Computed values

terbium magnesium nickel hydride (TbMgNi₄H₄) (Pmn2₁, No. 31) / r2SCAN / atomic volume 9.6 Å^3/atom
Li₁₂Zn₃Al₃Sn₂ intermetallic (R3m, No. 160) / r2SCAN / smallest eigenvalue of the plasma frequency tensor 3.71 eV / solar absorptance of a flat surface 35 % / plasmonic figure of merit −ε′/ε″ at 800 nm 2.70 / optical reflectivity at a wavelength of 800 nm 84 % / daylight transmittance at a film thickness of 10 nm 67 % / reflectance difference between polarizations at 800 nm 7 points
SnSiO₄ (I4̄, No. 82) / PBE / computed band gap 3.17 eV
2H-molybdenum diselenide / HSE06 / computed band gap 1.48 eV; vs experiment: band gap = 1.1 eV (layer-type)
barium copper niobium oxide (Ba₂CuNbO₆) (Fm3̄m, No. 225) / r2SCAN / crystal density 6.68 g/cc / cohesive energy (E_coh) 5.68 eV atom⁻¹
Ru2RhAg (P3m1) / r2SCAN / c13 113.2 GPa / c33 352.1 GPa / c44 57.70 GPa / ħω_p (directional average) 6.855 eV / intraband plasma energy for polarisation parallel to the basal plane 7.595 eV / intraband plasma energy for polarisation parallel to the c axis 5.059 eV
hcp Mg (P63/mmc), +1.5% biaxial strain in the (0001) plane, other dimensions held / PBE (remark: without LO-TO splitting) / ω_max(Γ) 239 cm^-1; vs experiment: unstrained Mg (hcp, P63/mmc): highest zone-centre phonon = 7.23 THz, or 241 cm⁻¹ (290 K, Γ3+ mode, from force-constant fit to measured phonon data)
NaCl-type praseodymium phosphide / PBE / atomic volume 26.3 Å^3/atom; vs experiment: volume = 25.41 Å³/atom (diffraction)